Calculations on FGaMoO<sub>4</sub> (space group P4/nmm) (at 12 GPa) with G0W0+BSE yield a binding energy of the lowest direct exciton of 1.536 eV, an energy of the lowest bright exciton of 5.153 eV and a refractive index at 589 nm with excitons of 1.851.
Calculations on LaO<sub>2</sub>SeY (space group I4mm) with HSE06+BSE (remark: doubtful) yield a binding energy of the lowest direct exciton of 0.446 eV, an energy of the lowest bright exciton of 3.072 eV and a refractive index at 589 nm with excitons of 2.582.
With HSE06+BSE, we obtain for Ag<sub>2</sub>BaMgO<sub>8</sub>V<sub>2</sub> (space group P-3) (+0.8% uniaxial strain along [0001]) a binding energy of the lowest direct exciton of 1.027 eV, an energy of the lowest bright exciton of 3.725 eV and a refractive index at 589 nm with excitons of 2.170.
With HSE06+BSE, we obtain for elpasolite Cs<sub>2</sub>F<sub>6</sub>GaK (+1% uniaxial strain along [001]) a binding energy of the lowest direct exciton of 1.811 eV, an energy of the lowest bright exciton of 7.119 eV and a refractive index at 589 nm with excitons of 1.550.
Calculations on α-BaHfO<sub>8</sub>P<sub>2</sub> with HSE06+BSE yield a binding energy of the lowest direct exciton of 1.312 eV, an energy of the lowest bright exciton of 5.725 eV and a refractive index at 589 nm with excitons of 1.772.
With HSE06+BSE, we obtain for calcium hexafluorotitanate (CaTiF<sub>6</sub>) (space group Fm-3m) (+1% biaxial strain in the (001) plane) a binding energy of the lowest direct exciton of 3.808 eV, an energy of the lowest bright exciton of 4.431 eV and a refractive index at 589 nm with excitons of 1.559.
With HSE06+BSE, we obtain for double perovskite CoFeLa<sub>2</sub>O<sub>6</sub> (space group R-3) (remark: doubtful) a binding energy of the lowest direct exciton of 0.698 eV.
Calculations on CaF<sub>6</sub>He<sub>2</sub>Ti (space group Fm-3m) (on the lattice of CaHe2ZrF6) with HSE06+BSE yield a binding energy of the lowest direct exciton of 3.844 eV, an energy of the lowest bright exciton of 4.233 eV and a refractive index at 589 nm with excitons of 1.556.
With HSE06+BSE, we obtain for strontium peroxide (SrO<sub>2</sub>) (space group C2/c) a binding energy of the lowest direct exciton of 2.974 eV and an energy of the lowest bright exciton of 4.428 eV.
Calculations on 3R-CuO<sub>2</sub>Sc with HSE06+BSE yield a binding energy of the lowest direct exciton of 0.317 eV, an energy of the lowest bright exciton of 3.342 eV and a refractive index at 589 nm with excitons of 2.472. As measured, it has an exciton binding of 0.38 eV (the top of a reported range from 0.3 eV).
With HSE06+BSE, we obtain for InNbO4 (space group P2/c) a binding energy of the lowest direct exciton of 0.769 eV, an energy of the lowest bright exciton of 4.268 eV and a refractive index at 589 nm with excitons of 2.262.
Calculations on an atomically thin sheet of zirconium diselenide (ZrSe<sub>2</sub>) (space group R-3m) (1 layer) with HSE06+BSE yield a binding energy of the lowest direct exciton of 0.464 eV and an energy of the lowest bright exciton of 1.363 eV.
Calculations on CaLa<sub>2</sub>O<sub>6</sub>Ti (space group R-3) with HSE06+BSE (remark: doubtful) yield a binding energy of the lowest direct exciton of 0.781 eV, an energy of the lowest bright exciton of 4.374 eV, an onset of strong absorption (10 per μm) of 4.310 eV, a reflectance at 589 nm of 14.74 % and a refractive index at 589 nm of 2.246.
With HSE06+BSE, we obtain for Li2TlPO4 (space group I-42m) (-1.5% uniaxial strain along [100]) a binding energy of the lowest direct exciton of 0.574 eV, an energy of the lowest bright exciton of 3.884 eV and a refractive index at 589 nm with excitons of 2.134.
Calculations on scheelite strontium tungstate with HSE06+BSE yield a binding energy of the lowest direct exciton of 1.858 eV, an energy of the lowest bright exciton of 4.588 eV and a refractive index at 589 nm with excitons of 1.938. In experiments on it, the refractive index is 1.8618 (at 589 nm, in the basal plane).
With HSE06+BSE, we obtain for cyanogen (C<sub>2</sub>N<sub>2</sub>) (space group Pbca) (at 2 GPa) a binding energy of the lowest direct exciton of 2.941 eV, an energy of the lowest bright exciton of 4.163 eV and a refractive index at 589 nm with excitons of 1.742. Experimentally, C2N2 (Pbca) has a refractive index of 1.462 (film, at 670 nm, 100 K, two-laser interferometry).
Calculations on B2Br3I3 (space group Pm) with HSE06+BSE yield a binding energy of the lowest direct exciton of 2.431 eV and an energy of the lowest bright exciton of 2.792 eV.
Calculations on ClISr (space group P3m1) with HSE06+BSE yield a binding energy of the lowest direct exciton of 0.736 eV, an energy of the lowest bright exciton of 4.498 eV and a refractive index at 589 nm with excitons of 1.957.
With HSE06+BSE, we obtain for rocksalt strontium oxide (space group Fm-3m) (+1% uniaxial strain along [110], other dimensions held) a binding energy of the lowest direct exciton of 0.432 eV, an energy of the lowest bright exciton of 4.432 eV and a refractive index at 589 nm with excitons of 2.070. Experimentally, unstrained SrO (Fm-3m) has a refractive index of 1.87 (at 589.3 nm, 293 K).
With HSE06+BSE, we obtain for magnesium tungstate (MgWO<sub>4</sub>) (space group I4<sub>1</sub>/a) a binding energy of the lowest direct exciton of 1.013 eV and a refractive index at 589 nm with excitons of 2.120. Experimentally, MgWO4 (P2/c) has a refractive index of 2.0478 (at 633 nm, middle principal value, prism coupler).
With HSE06+BSE, we obtain for Ba<sub>3</sub>O<sub>9</sub>SrTa<sub>2</sub> (space group P-3m1) a binding energy of the lowest direct exciton of 0.936 eV, an energy of the lowest bright exciton of 4.370 eV and a refractive index at 589 nm with excitons of 2.090.
With HSE06+BSE, we obtain for LiLu<sub>2</sub>O<sub>6</sub>Ta (space group P2<sub>1</sub>/c) (remark: doubtful) a binding energy of the lowest direct exciton of 0.924 eV, an energy of the lowest bright exciton of 5.100 eV and a refractive index at 589 nm with excitons of 2.140.
With HSE06+BSE, we obtain for CsCaCO3F (space group P-6m2) (on the lattice of CsSrCO3F) a binding energy of the lowest direct exciton of 1.724 eV and a refractive index at 589 nm with excitons of 1.675.
Calculations on RbO2Cl (space group Cmcm) with HSE06+BSE yield a binding energy of the lowest direct exciton of 3.417 eV and an energy of the lowest bright exciton of 3.613 eV.
With HSE06+BSE, we obtain for GeO<sub>6</sub>TaY (space group P312) (-3% biaxial strain in the (0001) plane) a binding energy of the lowest direct exciton of 0.704 eV, an energy of the lowest bright exciton of 4.926 eV, an onset of strong absorption (10 per μm) of 4.824 eV, a reflectance at 589 nm of 13.10 % and a refractive index at 589 nm of 2.135.